With rev-vdW-DF2, we obtain for Ti2ZrBa3O9 (P4mm) (at 20 GPa) a calculated energy band gap of 2.02 eV. Calculations on GeCl2 (Pnma) with HSE yield a calculated Eg^dir of 2.91 eV. With GGA-PBE, we obtain for Ca2N (R-3m) (at 2 GPa) a D(E) averaged from about 0.2 eV below to about 0.2 eV above EF of 0.302 states/eV per atom, an average vF of 4.590 10⁵ m/s, a free-carrier plasma energy averaged over all directions of 2.747 eV, a bare in-plane plasma frequency ωp,ab of 3.281 eV, an unscreened plasma frequency along c of 1.057 eV and a ρ0λ averaged over transport directions of 30.40 10⁻¹⁶ Ω m². In the lab, Ca2N (R-3m) at ambient pressure shows a plasma energy of 2.78 eV (Drude-Lorentz fit to reflectivity). With GGA-PBE, we obtain for LaAlGe (I41md) (at 1.5 GPa) (remark: doubtful) a D(E) averaged from about 0.2 eV below to about 0.2 eV above EF of 0.154 states/eV per atom.